We ran hybrid DFT (HSE06) on VFeZnO4 [C2/m, #12] and found that its electronic permittivity is 4.89, its refractive index is 2.21, its birefringence is 0.052, its reflectance below the gap is 0.142 and its electronic polarisability is 10.1 Å³ per formula unit.

When V3Ca5O13 [P6_3/m, #176] is calculated with HSE06, on the structure from r2SCAN, the electronic permittivity is 3.23.

We ran hybrid DFT (HSE06) on C8H16Ba2O14 [P-1, #2] and found that its electronic permittivity is 2.46, its refractive index is 1.57, its birefringence is 0.097, its reflectance below the gap is 0.049 and its electronic polarisability is 30.1 Å³ per formula unit.

When olivine-type GaYCaO4 is calculated with hybrid DFT (HSE06), the electronic permittivity is 3.25, the refractive index is 1.80, the birefringence is 0.005, the reflectance below the gap is 0.082 and the electronic polarisability is 10.1 Å³ per formula unit.

We ran DFT (r2SCAN) on CsUO11N3 [R-3c, #167] and found that its electronic permittivity is 2.43, its ionic permittivity is 1.93, its refractive index is 1.56, its birefringence is 0.174, its reflectance below the gap is 0.048 and its electronic polarisability is 20.4 Å³ per formula unit.

We ran hybrid DFT (HSE06) on AgO [I4_1/a, #88] and found that its electronic permittivity is 11.0, its refractive index is 3.31, its birefringence is 0.759, its reflectance below the gap is 0.288 and its electronic polarisability is 4.93 Å³ per formula unit.

We ran hybrid DFT (HSE06) on CoBr2·2H2O [C2/m, #12] and found that its electronic permittivity is 3.13, its refractive index is 1.77, its birefringence is 0.139, its reflectance below the gap is 0.077 and its electronic polarisability is 12.1 Å³ per formula unit.

We ran r2SCAN and r2SCAN+rVV10 on Ga2Se5 [C2/m, #12] (remark: has imaginary modes) and found that its electronic permittivity is 8.96, its refractive index is 2.99, its birefringence is 1.169, its reflectance below the gap is 0.249, its electronic polarisability is 30.2 Å³ per formula unit and its highest polar longitudinal frequency is 306 cm-1.

When AgPF6 [Fm-3m, #225] is calculated with DFT (r2SCAN) (remark: has imaginary modes), the electronic permittivity is 1.83, the refractive index is 1.35, the birefringence is 0.000, the reflectance below the gap is 0.023, the electronic polarisability is 7.00 Å³ per formula unit and the highest polar longitudinal frequency is 894 cm-1.

We ran r2SCAN and r2SCAN+rVV10 on PbTl4Te3 [I4/mcm, #140] (remark: has imaginary modes) and found that its electronic permittivity is 19.1, its refractive index is 4.37, its birefringence is 0.030, its reflectance below the gap is 0.394, its electronic polarisability is 52.9 Å³ per formula unit and its highest polar longitudinal frequency is 107 cm-1.

When BeRbF3 [P2_12_12_1, #19] is calculated with DFT (r2SCAN), the electronic permittivity is 1.85, the refractive index is 1.36, the birefringence is 0.005, the reflectance below the gap is 0.023, the electronic polarisability is 4.25 Å³ per formula unit and the highest polar longitudinal frequency is 1016 cm-1. When BeRbF3 (phase not stated) is measured, the refractive index is 1.338 (at 589 nm).

When MnP4O11 [P2_1/c, #14] is calculated with r2SCAN+U and HSE06, the electronic permittivity is 2.37, the ionic permittivity is 2.73, the refractive index is 1.54, the birefringence is 0.029, the reflectance below the gap is 0.045 and the electronic polarisability is 16.4 Å³ per formula unit.

We ran hybrid DFT (HSE06) on Ta7InO19 [P-6c2, #188] and found that its electronic permittivity is 4.79, its refractive index is 2.19, its birefringence is 0.018, its reflectance below the gap is 0.139 and its electronic polarisability is 44.3 Å³ per formula unit.

When GaAl2N3 [Cm] is calculated with DFT (r2SCAN), the electronic permittivity is 4.56, the ionic permittivity is 4.12, the refractive index is 2.14, the birefringence is 0.039, the reflectance below the gap is 0.131 and the electronic polarisability is 8.35 Å³ per formula unit. As measured, GaAl2N3 (alloy, P63mc) has a refractive index of 2.174 (film, in the basal plane, prism coupling at 632.8 nm).

When CaPtTeO6 [P312] is calculated with hybrid DFT (HSE06), the electronic permittivity is 3.97, the refractive index is 1.99, the birefringence is 0.374, the reflectance below the gap is 0.110 and the electronic polarisability is 14.0 Å³ per formula unit.

When YKTe2 [R-3m, #166] is calculated with r2SCAN and r2SCAN+rVV10, the electronic permittivity is 5.90, the ionic permittivity is 5.46, the refractive index is 2.43, the birefringence is 0.379, the reflectance below the gap is 0.174 and the electronic polarisability is 20.7 Å³ per formula unit.

We ran hybrid DFT (HSE06) on CaLaAgTe3 [P21/m] and found that its electronic permittivity is 7.95, its refractive index is 2.82, its birefringence is 0.236, its reflectance below the gap is 0.227 and its electronic polarisability is 31.1 Å³ per formula unit.

When NaGeNbO5 [P2_1/c, #14] is calculated with hybrid DFT (HSE06), the electronic permittivity is 3.56, the refractive index is 1.89, the birefringence is 0.093, the reflectance below the gap is 0.094 and the electronic polarisability is 11.3 Å³ per formula unit.

When ZrGa2Ba3O8 [P-3m1, #164] is calculated with DFT (r2SCAN) (remark: has imaginary modes), the electronic permittivity is 3.86, the refractive index is 1.96, the birefringence is 0.071, the reflectance below the gap is 0.106, the electronic polarisability is 25.6 Å³ per formula unit and the highest polar longitudinal frequency is 821 cm-1.

When Pb4SeBr6 [Imm2, #44] is calculated with hybrid DFT (HSE06), the electronic permittivity is 5.98, the refractive index is 2.45, the birefringence is 0.112, the reflectance below the gap is 0.176 and the electronic polarisability is 50.2 Å³ per formula unit.